The ionization energy of the terbium (Tb) atom is 5.86 eV. The ionization energy of the dysprosium (Dy) atom is 5.94 eV. In the gas phase, holmium (Ho) has an ionization energy of 6.02 eV as a free atom. For erbium (Er), the ionization energy is 6.11 eV.